Formula & Space group & System & Method & Remark & Result & expt. \\
\hline
C14H32MgN10O16 & P-1 & - & r²SCAN+rVV10 & - & average volume per atom 8.5 A^3/atom & - \\
Er6CoBr10 & P-1 & at 300 K & r²SCAN+rVV10 & - & a-axis lattice thermal conductivity of a single 100 nm grain 0.86 W/m-K; b-axis κph within one 100 nm crystallite 0.67 W/m-K; c-axis lattice thermal conductivity of a single 100 nm grain 0.63 W/m-K & - \\
IrCoCu2Al6 & P-3m1 & 33% unlike-species pairs, P-3m1 ordering & HSEsol & doubtful: it includes the strain energy of another functional's geometry & energy relative to the P3m1 ordering 0.468 meV atom⁻¹ & - \\
Ca3LaCo8P8 & P4/mmm & - & r²SCAN & - & resistivity × MFP, worst axis 18.3 ×10⁻¹⁶ Ω m²; current spin polarisation P 29 % & - \\
GdYPt2Ga4 & Amm2 & 155Gd Mössbauer spectrum & r²SCAN & - & Gd Mössbauer isomer shift with respect to a source in SmPd3 0.46 mm/s; Gd quadrupole coupling constant -4.95 mm/s; electric field gradient Vzz at Gd -11.2 ×10²¹ V/m²; Gd-site field-gradient asymmetry parameter 0.97 & - \\
Ti8AgPdZn2 & I4/mmm & - & GGA-PBEsol & - & N(E) within ~0.4 eV of EF 0.769 states/eV per atom & - \\
Sc3P2Te & P63/mmc & - & r²SCAN & - & bulk modulus B0 91 GPa & - \\
Pu2Br3F2 & C2/m & - & r²SCAN+U & - & site-projected magnetic moment of Pu 4.81 μB & - \\
YbPd2As2 & I4/mmm & - & HSE & - & calculated Eg 0.00 eV & - \\
ScIn(BO3)2 & R-3 & vanadium substitutional on scandium & r²SCAN with HSE06 band edges & further charges may be stable & trap level Et − Ev (+1/+2) 1.18 eV; trap depth Ec − Et (+1/+2) 4.80 eV; trap level Et − Ev (0/+1) 2.19 eV; donor ionization energy (0/+1) 3.79 eV; acceptor ionization energy (-1/0) 4.41 eV; trap depth Ec − Et (-1/0) 1.57 eV & - \\
BSb & F-43m & - & DFT-LDA & - & lattice parameter along the a axis 5.183 Å & - \\
SrRhAs & I41md & - & r²SCAN & - & resistivity × MFP, worst axis 38.3 ×10⁻¹⁶ Ω m² & - \\
BaCo2Ge & P63/mmc & pressurized to 1.5 GPa & PBEsol+DMFT & - & maximum long-time d-shell magnetic moment in the paramagnetic phase 0.486 μB; maximum instantaneous local moment of a d shell 1.423 μB; ratio of the quasiparticle effective mass to the band mass 1.772 & - \\
RbNaPuCl6 & P-31c & - & r²SCAN+U & - & mean atoms-in-molecules (AIM) basin volume for Rb 29.7 Å^3; mean atoms-in-molecules (AIM) basin volume for Na 9.3 Å^3; mean atoms-in-molecules (AIM) basin volume for Pu 18.1 Å^3; mean atoms-in-molecules (AIM) basin volume for Cl 36.7 Å^3 & - \\
BaZn2Sn2 & P4/nmm & - & r²SCAN & - & formation energy from the elements -0.47 eV per atom & - \\
KMo2SbO8 & P-1 & - & r²SCAN & - & electric field gradient Vzz at K -1.57 ×10²¹ V/m²; K-site field-gradient asymmetry parameter 0.41; magnitude of the K quadrupole coupling constant 2.29 MHz; highest nuclear quadrupole resonance frequency of potassium 1.18 MHz; electric field gradient Vzz at Sb -31.6 ×10²¹ V/m²; Sb-site field-gradient asymmetry parameter 0.19 & - \\
SrHfGeO5 & C2/c & - & HSE & - & calculated Eg 5.47 eV & - \\
(11-20) Mg2Zn3Se4Te surface & R3m & 6.2-Å-thick slab & r²SCAN & - & surface ionization potential 5.99 eV & - \\
Ti5Rh3 & P4/mmm & - & r²SCAN & - & shortest Ti–Rh bond length 2.64 Å & - \\
SrCeAsP & R3m & - & r²SCAN+rVV10 & - & band center ε_4p − E_VBM of occupied As states -1.09 eV; number of electrons in occupied 3p states per P atom 4.1; band center ε_3p − E_VBM of occupied P states -1.27 eV & - \\
Ca3Br5Cl & Cmmm & - & r²SCAN+rVV10 & - & mean atoms-in-molecules (AIM) basin volume for Ca 13.7 Å^3; mean atoms-in-molecules (AIM) basin volume for Br 42.2 Å^3; mean atoms-in-molecules (AIM) basin volume for Cl 36.5 Å^3 & - \\
La2ScMg5 & I4/mmm & - & r²SCAN & - & saturation magnetisation μ_0M_s 0.040 T; degree of spin polarisation at the Fermi energy -8 % & - \\
BiCuTiO4 & Pca21 & - & r²SCAN+rVV10 & - & average volume per atom 13.4 A^3/atom & - \\
Ta9WGa6C2 & P312 & - & r²SCAN & - & average volume per atom 14.9 A^3/atom & - \\
C4H3N3 & Pc & +4.5% axial strain in the [001] direction & rVV10 & doubtful & direction-averaged hole mass mh (harmonic mean) 4.635 m_e & - \\
dolomite (calcium magnesium dicarbonate) & - & - & r²SCAN & without LO-TO splitting & highest Γ-point phonon frequency 1453 cm^-1 & highest zone-centre phonon 1441 cm⁻¹ (295 K, Raman) \\
Hf2SbS & R3m & - & HSE12s+SOC & - & average volume per atom 20.0 A^3/atom & - \\
Rb2SnAsH & P21/m & - & r²SCAN+rVV10 shifted to the HSE06 gap & - & n∞ 2.48; ε_inf 6.16; refractive index at 589 nm 2.88; birefringence Δn at long wavelengths 0.546; optical birefringence at 589 nm 1.069; lowest photon energy with direct absorption coefficient α_dir ≥ 1 μm⁻¹ 1.18 eV & - \\
crystalline Nb3Os on Al2O3 & - & - & r²SCAN with HSE06 band edges & a learned potential made the glass; doubtful & φBp 4.49 eV & - \\
ScAl3N4(010) [wurtzite (11-20)] with a PrH2(111) overlayer & - & - & r²SCAN+rVV10 & this method failed a lab check: work of separation & work of separation (WoS) 1.37 J/m2 & - \\
(010) Ag2GeS3 surface & Cc & 12.1-Å-thick slab & r²SCAN & - & surface ionization potential 5.99 eV & - \\
LaNbGe3 & P63/mmc & - & r²SCAN+rVV10 & - & modulus of rigidity (G) 70 GPa; Young modulus 174 GPa & - \\